First-principles data

hcp Sn, (0001) face, 21.3 Å thick by HSE -> theoretical VBM–CBM gap 0.00 eV; vs measured: bulk Sn (α, Fd-3m): band gap 0.0 eV (300 K)
C5H4Br2OS2 [C2/c], under an applied pressure of 4 GPa by DSH -> theoretical VBM–CBM gap 3.84 eV
Mn2Co2NiRhAl2 [P-4m2] by r²SCAN -> theoretical VBM–CBM gap 0.00 eV
HfBiGe2O8 [I-4m2] by r²SCAN -> theoretical VBM–CBM gap 0.00 eV
Na3BrCl2 [P-3m1] by r²SCAN -> theoretical VBM–CBM gap 5.06 eV
Bi3AlO6 (bismuth aluminum oxide) [Cmc21] by r2SCANh -> theoretical VBM–CBM gap 3.80 eV
MnRh2WO8 (manganese rhodium tungsten oxide) [Cmmm], -3.6% isotropic strain within the (100) plane by OFR2 -> theoretical VBM–CBM gap 0.00 eV
intermetallic IrCoZn2 [P4/mmm] by rSCAN -> theoretical VBM–CBM gap 0.00 eV
BaNiPdP4 [I-4m2] by GGA-PBEsol -> theoretical VBM–CBM gap 0.00 eV
pyrite-type MgSe2 by HSE -> theoretical VBM–CBM gap 2.64 eV
Sr2Ru5Ga9 [I4/mmm] by r²SCAN -> theoretical VBM–CBM gap 0.00 eV
Sc3As2 (scandium arsenide) [R-3m] by r2SCAN+rVV10 -> theoretical VBM–CBM gap 0.00 eV
Sn2AlZn3Y3La3 [Imm2] by HSE -> theoretical VBM–CBM gap 0.00 eV
C10H9BrO2 [P-1] by HSE -> theoretical VBM–CBM gap 2.81 eV
Hg3CaSTe3 [Amm2] by HSE -> theoretical VBM–CBM gap 0.30 eV
LiSbTe2 [P4mm] by sX-LDA (remark: doubtful: the gap is so narrow that the bands may be crossed or inverted) -> theoretical VBM–CBM gap 0.06 eV
Ag6HgF8 (silver mercury fluoride) [R-3] by HSE -> theoretical VBM–CBM gap 1.60 eV
intermetallic Hf6FeGa2 [P-62m] by r²SCAN -> theoretical VBM–CBM gap 0.00 eV
monoclinic CrCl3 by r2SCAN-L -> theoretical VBM–CBM gap 2.17 eV; vs measured: optical gap 3.1 eV (monoclinic layered, optical transmission)
MgV2O5 (magnesium vanadium oxide) [Cmcm] by PBEsol+U -> theoretical VBM–CBM gap 2.62 eV
AgI [P63mc] by HSE -> theoretical VBM–CBM gap 2.50 eV; vs measured: AgI (phase not stated): band gap 2.82 eV
GaAl4P5 [I-4], +1.6% biaxial strain in the (001) plane by HSE -> theoretical VBM–CBM gap 2.11 eV
C18H6Br2N2O2 [P21/c] by HSE -> theoretical VBM–CBM gap 1.89 eV
intermetallic Pd3Cu2Ag [P-3m1] by rSCAN -> theoretical VBM–CBM gap 0.00 eV
In5GaS7 (indium gallium sulfide) [P21/m] by HSE -> theoretical VBM–CBM gap 1.12 eV
Tl2CeSbS4 [Imma] by HSE -> theoretical VBM–CBM gap 0.85 eV
PdNiCuGa [I-4m2] by HSE12 -> theoretical VBM–CBM gap 0.00 eV
ZnBe3Te4 (zinc beryllium telluride) [I-42m] by TASK -> theoretical VBM–CBM gap 2.94 eV
intermetallic Sc5MnPd4 [P4/mmm], opposite spins on successive (100) layers by MS0 -> theoretical VBM–CBM gap 0.00 eV
Ag3Sc3TiS8 (silver scandium titanium sulfide) [R-3m] by HSE -> theoretical VBM–CBM gap 1.64 eV
CdZn2Te3 (cadmium zinc telluride) [Cc], +0.75% isotropic strain within the (001) plane by HSE -> theoretical VBM–CBM gap 1.86 eV
HgBaSiS4 [Ama2] by HSE -> theoretical VBM–CBM gap 3.19 eV